ScRh2In in Fm-3m by r2SCAN -> permittivity at 633 nm (ε1) -3.9, permittivity at 633 nm (ε2) 14
Sb₂V in No. 140 by PBEsol+SOC -> density of states within about 0.2 eV of the Fermi level 0.877 states/eV per atom
antiperovskite Nd3InN in Pm-3m by r2SCAN -> permittivity at 633 nm (ε1) 3.5, permittivity at 633 nm (ε2) 33
Ga₄I₅In in No. 71 by r2SCAN+rVV10 -> hole mass (along b) 0.23 m_e, hole mass (along a) 0.27 m_e, hole mass (along c) 0.60 m_e
I-42d ZnSnAs2(101) on I-42d CdGeAs2(101), fit 2 by HSE06 (remark: not checked against measurements) -> valence offset (film less substrate) 0.02 eV, conduction offset (film less substrate) 0.23 eV
As₄Ga₃In in No. 25, -0.5% biaxial strain in the (010) plane by vdW-DF3-opt2 -> energy relative to the unstrained cell 0.505 meV/atom, mean in-plane stress, positive in tension -0.658 GPa
Br₄CoCu₂ in No. 121 by r2SCAN+U+rVV10 -> electron mass (in the ab plane) 11 m_e, electron mass (along c) 6.3 m_e
AcRuO4Cl in C2/m by r2SCAN -> electron mass (along c) 4.7 m_e, electron mass (along b) 25 m_e
Br₆NaRe in No. 12 by r2SCAN+rVV10 -> layer net moment 2 μB per formula unit, layer thickness between outermost nuclei 3.58 Å, layer spacing in the crystal 5.45 Å, shortest contact between layers 3.69 Å
MnPt5Si in P4/mmm by r2SCAN -> bulk modulus 223 GPa
CaCuP in P-6m2 by r2SCAN -> permittivity at 633 nm (ε1) 16, permittivity at 633 nm (ε2) 6.4
Ag₂GeHgTe₄ in No. 121, +1% biaxial strain in the (100) plane by PBEsol -> volume 31 Å³ per atom
BiMg₆Pd₅ in No. 71 by r2SCAN -> interband ε2 (0.5 eV) 116, interband ε2 (0.75 eV) 62, interband ε2 (1 eV) 33, interband ε2 (1.25 eV) 22, interband ε2 (1.5 eV) 20, interband ε2 (2 eV) 14
hexagonal La2O3 in P-3m1, V substituting for La, 1 in 18 by optPBE-vdW -> substitution energy 4.1 eV
Ca2Pd2Sn in Immm by r2SCAN -> unscreened plasma energy of free electrons 4.59 eV, least unscreened plasma energy over polarisations 2.19 eV, lowest plasmon 10.83 eV, plasmonic quality −ε1/ε2 at 633 nm 0.57, sunlight absorbed by an opaque piece 39 %, daylight through a 10 nm film 42 %
amorphous In–Se (11 at.% In and 89 at.% Se) by r2SCAN+rVV10 -> density 4.553 g/cm³, mean coordination 2.422, mean bond length 2.489 Å, formation energy -0.070 eV/atom
ErMn4Al8 in I4/mmm by r2SCAN -> states at the Fermi level 0.28 per eV per atom
AsSb₄Te₇ in No. 164, substitutional Ge on the As site, 1 in 4 by r2SCAN+D3(BJ) (remark: doubtful) -> density of states within about 0.4 eV of the Fermi level 0.321 states/eV per atom
oP10-B₄Fe, +3% biaxial strain in the (001) plane by r2SCAN -> volume 7 Å³ per atom; vs experiment: unstrained B4Fe (Pnnm): volume 7.28 Å³/atom (diffraction)
ZrFe2B4 in Immm, on the lattice of TaFe2B4 by PBEsol+DMFT -> largest lasting moment of a d shell in the paramagnet 0.717 μB, largest instantaneous moment of a d shell 1.837 μB, mass enhancement of the quasiparticles 1.948
BiGeSe₃ in No. 148 by PET-OMAD-S+D3(BJ) (machine-learned potential) (remark: without LO-TO splitting) -> highest zone-center phonon 307 cm⁻¹
Sr4SnS5 in I4, electrons by HSE06 + SOC -> Seebeck coefficient at 300 K (doping 1e+18 per cm³) -493 μV/K, Seebeck coefficient at 300 K (doping 1e+19 per cm³) -301 μV/K, Seebeck coefficient at 300 K (doping 1e+20 per cm³) -139 μV/K, Seebeck coefficient at 300 K (doping 1e+21 per cm³) -69 μV/K
AgFPbTe in No. 129 by r2SCAN (remark: doubtful) -> electron effective mass 0.29 electron masses
Sc2Rh5GeB2 in P4/mbm, electrons by HSE06 + SOC -> Seebeck coefficient at 900 K (doping 1e+18 per cm³) -28 μV/K, Seebeck coefficient at 900 K (doping 1e+19 per cm³) -28 μV/K, Seebeck coefficient at 900 K (doping 1e+20 per cm³) -28 μV/K, Seebeck coefficient at 900 K (doping 1e+21 per cm³) -27 μV/K
AuSb₃Sn₂ in No. 8, Imm2 order by OFR2 (remark: doubtful: it includes the strain energy of another functional's geometry) -> energy relative to the Cc order 2.554 meV/atom
CuGaGeTe₄ in No. 82 by r2SCAN -> refractive indices for light polarised (across c) 3.614, refractive indices for light polarised (along c) 3.585
CsKS in F-43m by PBEsol -> formation energy -1.0 eV per atom
ML WSe₂ contacted by PtTe₂ by r2SCAN+rVV10 -> unrelaxed work of separation 0.282 J/m², spacing 3.55 Å, work function of the contact 4.41 eV, change of vacuum level on adding the sheet -0.0440 eV
Ho₂Li₃Te₆Y in No. 12 by r2SCAN+rVV10 shifted to the HSE06 gap -> refractive index at 589 nm (perpendicular to the ab plane) 2.95, refractive index at 589 nm (along b) 3.20, refractive index at 589 nm (along a) 3.20
1T-CoTe₂(0001) surface, Te-terminated, with Co beneath by r2SCAN+rVV10 -> surface energy 0.3 J/m²
Hg3S2F2 in I213 by r2SCAN -> electron effective mass 0.35 electron masses
BiLa₂O₂PPd₂ in No. 99, at 2.5 GPa by r2SCAN -> lowest optical phonon at the zone centre (negative if imaginary) 48.06 cm⁻¹